DFT results

* strontium osmium oxide SrOsO3 (Pm-3m, #221): r2SCAN meta-GGA E_f -1.90 eV per atom
* epsilon-TiH2: DFT-LDA compression modulus 160 GPa [experimental value: bulk modulus 142 GPa (powder, synchrotron X-ray diffraction to 90 GPa)]
* calcium gallium arsenide CaGa2As2 (R-3m, #166): HSE06 hybrid DFT computed VBM–CBM gap 0.38 eV
* barium strontium calcium fluoride BaSrCa4F12 (C2/m, #12): GGA-PBE density ρ 3.649 g/cm^3, nearest-neighbor distance averaged over all atoms 2.419 angstrom, cell parameter a 7.010 angstrom, lattice constant b 12.03 angstrom, cell length c 7.019 angstrom, β angle of the conventional unit cell 109.5 deg
* Cd2SSe (P3m1, #156): GGA-PBE V/N 27.7 A^3/atom
* tetragonal MgF2, +2% uniaxial strain along [001], other dimensions held: GGA-PBE hole eff. mass (directional harmonic avg.) 3.098 m0
* L21 Rh2ZrSn: GGA-PBE density ρ 9.92 g/cm^3, energy relative to competing phases -47 meV/atom, cohesive energy Ec 5.94 eV per atom, N(EF) 0.90 per eV per atom
* scandium aluminum gallium nitride ScAlGaN3 (P3m1, #156): GGA-PBE Debye temperature (elastic) 815.6 K
* FePI (Pmn21), on the lattice of FeAsI: HSE06 hybrid DFT computed direct gap Eg,dir 1.492 eV
* Cu (Fm-3m, #225), -0.8% biaxial strain in the (001) plane: WC computed VBM–CBM gap 0.00 eV [experimental value: unstrained Cu (Fm-3m): band gap 0 eV (a metal, no gap)]
* Y2CuO2Cl3 (P2_1/m, #11): r²SCAN+rVV10 magnetization M 0.00 μB/atom
* lithium manganese mercury oxide Li2Mn2Hg13O3 (Cm, #8): r2SCAN meta-GGA E_f -0.66 eV per atom
* tin oxide SnO (Pnma, #62): optB86b-vdW E_f -1.33 eV per atom [experimental value: SnO (P4/nmm): formation enthalpy -285.8 kJ/mol (298 K)]
* lithium thallium gallium oxide LiTl4GaO4 (I-4, #82): r2SCAN meta-GGA V/N 19.0 A^3/atom
* CdSb2Po2I4 (P3m1, #156): HSE06+D3 magnetization M 0.00 μB/atom
* α-LaB3O6: r²SCAN+rVV10 (remark: without LO-TO splitting) highest-frequency Γ mode without LO–TO splitting 1424 cm-1
* K3Ga4Al5 intermetallic (I-4m2, #119): HSE06 hybrid DFT computed VBM–CBM gap 0.21 eV
* rock-salt BaS (Fm-3m, #225), -1% biaxial strain in the (001) plane: PBE+D3(BJ) computed VBM–CBM gap 2.08 eV [experimental value: unstrained BaS (NaCl type, Fm-3m): band gap 3.81 eV (single crystal, 2 K, indirect, X conduction band to Gamma valence band)]
* alpha-Na3PO4 (P-42_1c, #114): r2SCAN meta-GGA V/N 12.2 A^3/atom
* TiTaMo2 intermetallic (P4mm, #99): EAM (force field) lowest optical-branch frequency at the BZ center (negative for an imaginary mode) 126.5 cm-1
* Lu2ZnP2S (R3m, #160): r²SCAN+rVV10 density ρ 6.87 g/cm^3, energy relative to competing phases 6 meV/atom, cohesive energy Ec 5.03 eV per atom
* thallium cobalt fluoride Tl3CoF6 (C2/m, #12): r²SCAN+U maximum magnetic moment on an individual atom 3.10 μB, saturation magnetization 0.00 T, ferromagnetic stabilization energy relative to the lowest competing magnetic order -4 meV per magnetic atom
* thallium chromium selenide TlCrSe2 (P-3m1, #164): r²SCAN+rVV10 (remark: the magnetic order is undecided) magnetization M 0.00 μB/atom
* HCl3O5 (P1, #1): r²SCAN+D4 E_f -0.03 eV per atom
* tin chloride SnCl2 (R-3, #148): r²SCAN+rVV10 density ρ 2.88 g/cm^3, energy relative to competing phases 64 meV/atom, cohesive energy Ec 3.18 eV per atom [experimental value: SnCl2 (Pnma): density 3.95 g/cm³ (given as specific gravity), cohesive energy 217 kcal/mol (298 K)]
* rock-salt SrS (Fm-3m, #225): PBE0@PBE computed direct gap Eg,dir 4.696 eV [experimental value: smallest direct gap 4.83 eV (NaCl structure, 2 K, at X)]
* calcium aluminum telluride CaAl2Te4 (I-4, #82): HSEsol E_f -0.87 eV per atom
* technetium chloride TcCl4 (I4/mmm, #139): r²SCAN+rVV10 V/N 23.5 A^3/atom [experimental value: TcCl4 (Pbca): volume 24.69 Å³/atom (diffraction)]
* MgMn(CO3)2 (R32, #155): r²SCAN+U maximum magnetic moment on an individual atom 4.30 μB, saturation magnetization 0.00 T, ferromagnetic stabilization energy relative to the lowest competing magnetic order -6 meV per magnetic atom
* potassium tantalum chloride K2Ta3Cl9 (C2/m, #12): rev-vdW-DF2 density ρ 4.46 g/cm^3, energy relative to competing phases -34 meV/atom
* B2 CoAl: r2SCAN meta-GGA V/N 11.3 A^3/atom
* potassium copper phosphide K2CuP (Cmcm, #63): PBEsol, Reuss's bound at 300 K bulk modulus in the Reuss approximation at 300 K calculated with the PBEsol functional 22.1 GPa